First-principles data

r²SCAN predicts that InZrSeS (R3m, #160) has a S quadrupolar coupling constant CQ (absolute value) of 3.26 MHz and a highest ν_NQR(S) of 1.63 MHz. r²SCAN predicts that Sc5Ag4Si6 (Immm, #71) has a net magnetization of 0.008 T and a spin polarisation at the Fermi level of -7 %. r2SCAN+rVV10 with HSE06 band edges predicts that the MgO(100)/BaSb2O6(11-20) heterojunction has a VBO (film − the substrate) of 0.307 eV and a CBO (film − the substrate) of 2.14 eV. r2SCAN-L predicts that LiAgS (Cmme, #67) has an electron effective mass m* of 0.55 mₑ. r2SCAN+rVV10 predicts that Y6RuTe5 (C2/m, #12) has a mean Y Bader volume of 17.2 Å3, a mean Ru Bader volume of 37.3 Å3 and a mean Te Bader volume of 41.8 Å3. r²SCAN predicts that ZrNi5P2 (Immm, #71) has a lightness in the CIE L*a*b* color space of 76, a redness (a*) of 2, a b* coordinate in CIELAB colour space of 10 and a chroma in the CIE L*a*b* colour space of 10. r²SCAN gives Ni4GeP (Pnma, #62) a mean Ni Bader volume of 10.6 Å3, a mean Ge Bader volume of 13.7 Å3 and a mean P Bader volume of 12.3 Å3. PBEsol gives MgAlGaSnAs4 (I-4, #82) (at a pressure of 2 GPa) a lowest optical phonon frequency at Γ (imaginary shown as negative) of 60.57 cm⁻¹. r²SCAN gives the (10-10) LaMg2ZnP3 surface (P6_3/mmc, #194) (terminated by Mg2P (out of Mg2ZnP3) over ZnP2 (out of Mg2ZnP3) and 2 La) an outward relaxation of surface Mg atoms relative to the slab center of -0.47 angstrom and an outward relaxation of surface P atoms relative to the slab center of -0.02 angstrom. r2SCAN+rVV10 predicts that MgGa2Te4 (P-3m1, #164) has an energy barrier for interlayer sliding of 1.84 meV/Å^2 and an interlayer sliding barrier (at the harder gap if there are two) of 1.84 meV/Å^2. r2SCAN+rVV10 predicts that VTe2 (vanadium ditelluride) (C2/m, #12) has a magnetic moment per atom of 0.43 μB per atom. PET-OMat-S (machine-learned potential) gives ScAgNiGa (P-3m1) a ΔEf of -0.40 eV/atom. HSE06 predicts that ordered YSc3Al0.5Ga0.5N5 (C2, #5) has a computed energy band gap of 1.42 eV. r²SCAN predicts that MgNb2Rh3 (P4/mmm, #123) has a compression modulus of 174 GPa. WC gives Cu2GaZn3 (P-4m2, #115) an electronic DOS in a window of about ±0.2 eV centered on the Fermi energy of 0.321 states/eV per atom. r²SCAN gives MgPd14Sb (P4/mmm, #123) a Drude plasma frequency of 3.79 eV, a vF,rms of 2.81 ×10⁵ m/s, a figure of merit ρ0λ of 11.0 ×10⁻¹⁶ Ω m², a smallest intraband plasma frequency of 3.48 eV, a maximum plasma frequency of 3.93 eV and a ρλ product along the best axis of 10.5 ×10⁻¹⁶ Ω m². r2SCAN+rVV10 gives the RuAl(110)/ML ZrNCl junction an unrelaxed work of adhesion of 0.370 J/m^2, an interfacial separation d_int of 3.105 angstrom, a WF of the contact of 4.831 eV and an E_vac(with sheet) − E_vac(without sheet) of -0.106 eV. r2SCAN+rVV10 gives amorphous Al oxynitride with 47% N (remark: a learned potential made the glass) an electronic dielectric constant of 3.55 and a static dielectric constant of 9.78. HSE06 gives a nitrogen–boron divacancy (V_N–V_B) in h-boron nitride (remark: the host may rearrange around v_B–v_N(-2); v_B(-3) may not be converged; v_B can rearrange into a lower defect) a pairing energy (positive means attraction) for n-type limit, EF = Ec of 3.61 eV. r2SCAN+rVV10 predicts that Na3LaY2Te6 (C2/m, #12) has an a-axis hole mass mh,a of 0.52 mₑ, a hole mass along the b-axis of 0.53 mₑ and an out-of-plane hole effective mass (⊥ ab) of 1.9 mₑ. r²SCAN predicts that Zr6PtPb2 (P-62m, #189) has a magnetic moment per atom of 0.00 μB per atom. Experiment gives Rb2Li5B7O14 (Ama2) a volume of 10.79 Å³/atom (296 K, diffraction). r²SCAN predicts that Rb2Li5B7O14 (Ama2, #40) has a volume of 10.9 A^3/atom. r2SCAN+rVV10 predicts that amorphous Ta2O5-ZrO2 (molar ratio 39.9:60.1) (remark: a learned potential made the glass) has an electronic dielectric constant of 4.54 and a static dielectric constant of 22.3. r2SCAN+rVV10 predicts that CsKNaI3 (P2_1/m, #11) has a Na–I nearest-neighbor distance of 3.05 angstrom, a K–I nearest-neighbor distance of 3.42 angstrom and a Cs–I nearest-neighbor distance of 3.83 angstrom. r2SCAN+rVV10 predicts that a Fe(100)/Zn2SnO4(010) [spinel (110)] junction has a minimum atom–atom distance between film and substrate of 1.86 angstrom and an interfacial dipole of -0.380 eV. r2SCAN with HSE06 band edges predicts that a La-for-Ca substitution in α-calcium hydride (at the chemical potential limit most favorable to the defect) (remark: further charges may be stable) has a defect formation energy ΔHD,q (q = +1, EF = EV) of -2.39 eV and a defect formation energy ΔHD,q (q = -1, EF = EV) of 4.89 eV. PBEsol+DMFT predicts that V2Fe (P-3m1, #164) (at a pressure of 7.5 GPa) has a largest paramagnetic-state d-shell local moment at long times of 0.159 Bohr magnetons, a largest instantaneous d-electron local moment of 1.860 Bohr magnetons and a quasiparticle mass renormalization of 1.274. r2SCAN+rVV10 predicts that Sr10Bi4O3 (I4/mmm, #139) has a reflectance (λ = 450 nm) of 32 %, a reflectance (λ = 550 nm) of 25 %, a reflectance (λ = 633 nm) of 16 % and a reflectance (λ = 650 nm) of 14 %. PBEsol gives the (101) surface of TiAu2 (I4/mmm) (15.8 Å film) an electronic DOS in a window of about ±0.2 eV centered on the Fermi energy of 0.839 states/eV per atom, a spin polarization around the Fermi energy of 16.70 % and a largest atomic spin magnetic moment of 0.327 Bohr magnetons. Boltzmann equation in the hybrid HSE06 gives CaV4O10 (Pmm2, #25) a κC/(κP + κC) at 300 K (phonon BTE, HSE06) of 9.70 % and a mean ratio of phonon linewidth to phonon frequency at 300 K from the Boltzmann equation with HSE06 force constants of 2.50 %. r²SCAN predicts that K5Li2EuF10 (Pnma, #62) has a Li–F nearest-neighbor distance of 1.79 angstrom, a Eu–F nearest-neighbor distance of 2.28 angstrom and a K–F nearest-neighbor distance of 2.55 angstrom. r2SCAN+rVV10 predicts that K2ScGaBr6 (R-3, #148) has an E above hull of 65 meV/atom, a cohesion energy of 3.46 eV/atom and a density ρ of 3.42 g/cm^3.